Computed values

Crystal  Space group  System  Theory  Remark  Result
orthorhombic BaSrYBiO6  P222, #16  -  r²SCAN  -  6p-projected electron count per Bi site in the occupied bands 1.1; VBM-referenced center of mass of the occupied Bi 6p partial DOS -3.55 eV; 2p-projected electron count per O site in the occupied bands 5.1; VBM-referenced center of mass of the occupied O 2p partial DOS -1.39 eV
monoclinic Y5O4F7  C2, #5  -  r2SCAN shifted to the HSE06 gap  -  long-wavelength refractive index 1.72; optical permittivity ε_opt 2.97; 589 nm refractive index 1.74; long-wavelength Δn 0.032; birefringence Δn at 589 nm 0.034; constringence 63
monoclinic CaBi4O9(1 1 1) surface  P2/c, #13  -  r²SCAN  -  E_surf 0.50 J m⁻²
cubic MgCo6GaC2  Fm-3m, #225  -  r²SCAN  -  magnetic moment at the Mg site -0.06 μ_B; magnetic moment at the Co site 0.99 μ_B; magnetic moment at the Ga site -0.04 μ_B; magnetic moment at the C site -0.03 μ_B
BaHfN2  P4/nmm  N vacancy, site 2c at 0.25 0.25 0.68, in the growth that favours it most  r2SCAN with HSE06 band edges  further charges may be stable  formation energy ΔEf with the Fermi level at the center of the bandgap 0.17 eV
MgSnF6  R-3  -  a hybrid's calculation of manganese's light (HSE06 ΔSCF on r2SCAN+U's structure, scaled to measurement)  -  Mn²⁺ photoluminescence (PL) energy 2.251 eV
orthorhombic indium(I) chloride  Cmcm, #63  -  r2SCAN+rVV10  -  largest electro-optic tensor element rij 0.00 pm/V; largest EO figure of merit n³r 0.00 pm/V; largest electro-optic n³r normalised to the permittivity along the field 0.00 pm/V
orthorhombic Sr2ScGeSe5  Cmc2_1, #36  -  r2SCAN+rVV10  -  Vzz at the Sc nucleus -2.21 ×10²¹ V/m²; Sc quadrupolar asymmetry parameter ηQ 0.94; magnitude of the Sc quadrupole coupling constant 11.8 MHz; position of the highest-frequency peak in the scandium NQR spectrum 2.28 MHz; Vzz at the Ge nucleus -7.57 ×10²¹ V/m²; Ge quadrupolar asymmetry parameter ηQ 0.86
tetragonal Ga4SnSb2Se  I-42m, #121  -  GGA-PBEsol  without LO-TO splitting  maximum zone-center phonon frequency (no LO-TO splitting) 228 cm^-1
orthorhombic Bi24V2O41  P222, #16  titanium on the vanadium site (Ti_{V})  r2SCAN, against HSE06's band edges  -  position of the defect's donor level below E_CBM 2.11 eV; acceptor level position above Ev 0.69 eV; trap depth of the deepest defect level, relative to the nearest band edge 0.69 eV
triclinic Gd3Y13O24  P1, #1  -  r²SCAN  not an altermagnet  current spin polarization along the optimal direction 0.00 %; max. AM spin splitting 0.00 eV; average AM spin splitting 0.000 eV
monoclinic magnesium scandium sulfide  C2/m, #12  -  r²SCAN  -  density 3.01 g/cc; cohesion energy 5.08 eV atom⁻¹
orthorhombic lead uranate  Pbcm, #57  temperature: 300 K  r²SCAN  -  median speed of heat-carrying phonons along the lowest-κ direction 1.3 km s⁻¹; median τph (heat carriers, lowest-κ direction) 2.7 ps
trigonal K2Al2Sb2O7  P-3m1, #164  -  r²SCAN  -  net magnetic moment μ 0.00 μ_B/atom
rhombohedral Mn2HfTiO6  R3, #146  -  r2SCAN+U  -  effective density of states in the valence band at 300 K 4.2e+20 cm^-3; valence-band separation Ev1 − Ev2 within the VBM spin channel 0.00 eV; E_VBM − E_VBM(opposite spin) 0.10 eV
orthorhombic ZnHfRuO6  Pbcn, #60  -  r2SCAN+rVV10  -  maximum local magnetic moment 1.06 μ_B; net magnetization 0.23 T; abs(P(EF)) 100 %; lowest energy among non-FM spin configurations, referenced to FM 4 meV per magnetic atom
Ti2Ag  I4/mmm  +1% uniaxial strain along [100]  GAM  -  lowest zone-center optical phonon frequency (negative if imaginary) 135.7 cm^-1
Co0.54Fe0.31Hf0.15 glass  -  -  r²SCAN  a learned potential made the glass; some cells are partly ordered  density 9.91 g/cc
orthorhombic Ca2BiF  Cmcm, #63  -  r²SCAN  -  calculated band gap 0.89 eV
Ca2ZrO4  Pbam  -  r2SCAN shifted to the HSE06 gap  -  long-wavelength refractive index 1.91; optical permittivity ε_opt 3.66; 589 nm refractive index 1.94; long-wavelength Δn 0.042; birefringence Δn at 589 nm 0.046; constringence 43
monoclinic Ag2HgGeTe2Se2  C2, #5  -  HSE06  -  ΔEf -0.24 eV atom⁻¹
tetragonal FeRh4In3  P4/mmm, #123  -  r²SCAN  -  logarithmic derivative of the magnetic moment with respect to volume 0.44; incompressibility K 179 GPa
monoclinic VNiIr  Cm, #8  -  r²SCAN  -  C11 418 GPa; C12 242 GPa; C13 168 GPa; C22 360 GPa; C23 218 GPa; C33 427 GPa
monoclinic Cs6Pb5InBr18  P2_1, #4  -  r2SCAN+rVV10  -  bulk elastic modulus 21 GPa
cubic methane  I-43m, #217  under an applied pressure of 1.5 GPa  r2SCAN+D3(BJ)  -  lowest zone-center optical phonon frequency (negative if imaginary) 255.1 cm^-1
Cs2LiPuCl6  Fm-3m  -  r2SCAN+U  -  net magnetization 0.19 T
LaBN2  R-3c  -  r²SCAN  -  energy above hull (E_hull) 16 meV atom⁻¹; cohesion energy 6.47 eV atom⁻¹; density 5.66 g/cc
Mg2(BO3)F  Pnma  (210) surface  r²SCAN  -  E_surf 0.83 J m⁻²
stack of two Sr2CuO2Br2 monolayers  -  -  r2SCAN+rVV10  -  interlayer separation energy 0.309 J m⁻²; shear stiffness per unit area 36.0 GPa/nm; interlayer gap d_gap (nucleus to nucleus) 2.538 Å
rhombohedral TiGaH6  R-3m, #166  -  PBEsol+DMFT  -  maximum dynamically screened moment of a d shell in the paramagnetic state 0.118 μ_B; maximum short-time (τ = 0) d-shell moment 1.589 μ_B; effective mass enhancement 1.162
(S2)(AsCl3)  P-1  -  G0W0 from r2SCAN  -  calculated smallest vertical QP gap minus fundamental QP gap (G₀W₀ without e–h interaction) 0.04 eV
AgKO  I4/mmm  neodymium replacing silver, in the growth that favours it most  r2SCAN with HSE06 band edges  further charges may be stable  formation energy ΔEf with the Fermi level at the center of the bandgap 4.80 eV